Calculations on MnIrPdAl (I$\bar{4}$m2) with r2SCAN meta-GGA yield a field gradient Vzz (Mn) of -0.75 ×10²¹ V/m², a field gradient's asymmetry (Mn) of 0.00, a quadrupole coupling size (Mn) of 5.96 MHz, a highest NQR line (Mn) of 1.79 MHz, a field gradient Vzz (Pd) of 4.24 ×10²¹ V/m² and a field gradient's asymmetry (Pd) of 0.00.

With MGGAC, we obtain for neutral H in an interstitial position ($\mathrm{H_{i}}$) in MgAu$_{6}$Ag (P$\bar{6}$m2) (24-atom host supercell) a density of states within about 0.4 eV of the Fermi level of 0.272 states/eV per atom.

With r2SCAN+rVV10, we obtain for K4EuP2S8 (Ibam) (at 300 K) a lattice thermal conductivity within one 100 nm grain (a) of 0.53 W/(m K), a lattice thermal conductivity within one 100 nm grain (b) of 0.36 W/(m K) and a lattice thermal conductivity within one 100 nm grain (c) of 0.68 W/(m K).

Calculations on Al$_{2}$B$_{4}$N$_{3}$As$_{3}$ (Amm2) with HSE06+D3(BJ) yield a calculated smallest direct gap of 1.438 eV and a hole mass (harmonic mean over directions) of 0.415 m_e.

With r2SCAN meta-GGA, we obtain for Pd$_{3}$Pb$_{2}$As (Cmc2$_{1}$) a density of 11.11 g/cm³, an energy above competing phases of -40 meV/atom, a cohesive energy of 3.82 eV/atom and a states at Fermi level of 0.30 per eV per atom.

With DFT-LDA, we obtain for a CaScSe$_{2}$(10$\bar{1}$0) slab (R$\bar{3}$m) (6.8-Å-thick slab) a density of states within about 0.2 eV of the Fermi level of 0.769 states/eV per atom.

With rVV10, we obtain for Mo2Re2S5TeSe2 (Pm) a density of states within about 0.4 eV of the Fermi level of 0.471 states/eV per atom and an energy of mixing from Mo2Re2S5Te3 and Mo2Re2S5Se3 in the Pm structure of 10.92 meV/atom.

Calculations on α-strontium metatantalate (geometry: r2SCAN) with r2SCAN0 yield a calculated band gap of 5.95 eV. In the lab, it shows a band gap of 4.4 eV (powder, diffuse-reflection absorption spectroscopy).

With r2SCAN+rVV10 with HSE06 band edges, we obtain for Cd on Cu's site in CuC2N3 (Cmcm) (in equilibrium with the phases into which the crystal would decompose) a formation energy with Fermi level in mid gap of 0.51 eV.

With r2SCAN+rVV10, we obtain for BeBrCl (Ima2) a calculated band gap of 6.28 eV.

Calculations on Sr4N2ICl (R-3m) with r2SCAN+rVV10 yield an energy above hull of 4 meV/atom, a cohesive energy of 4.06 eV/atom, a density of 4.56 g/cm³ and a formation energy with spin-orbit coupling of -1.542 eV/atom.

With r2SCAN+U+rVV10, we obtain for RbFeBr$_{4}$ (P2$_{1}$/m) an electron mass (at 18° from [10−1]) of 37 m_e.

With r2SCAN+rVV10, we obtain for C12H11Cl3N3Ru (P-1) an electron density of states mass of 11 m_e, an effective density of conduction states at 300 K of 9.5e+20 per cm³, a distance to the next conduction band of its spin of 0.00 eV, a distance to the conduction bottom of the other spin of 1.11 eV, a hole mass of 14 m_e and a hole density of states mass of 7.0 m_e.

Calculations on AgCrSnSe$_{3}$ (Cmcm) with r2SCAN meta-GGA yield an elastic constant (C11) of 86.1 GPa, an elastic constant (C12) of 24.5 GPa, an elastic constant (C13) of 27.6 GPa, an elastic constant (C22) of 42.8 GPa, an elastic constant (C23) of 51.9 GPa and an elastic constant (C33) of 137 GPa.

With r2SCAN meta-GGA, we obtain for MgZrTi (P4/nmm) a calculated band gap of 0.00 eV.

With r2SCAN+rVV10 with HSE06 band edges, we obtain for substitutional neodymium on the indium site in InCuGeSe4 (I-4, tetragonal) (remark: 4f levels left out) a transition level above valence band (0/-2) of 1.55 eV and a transition level below conduction band (0/-2) of 0.19 eV.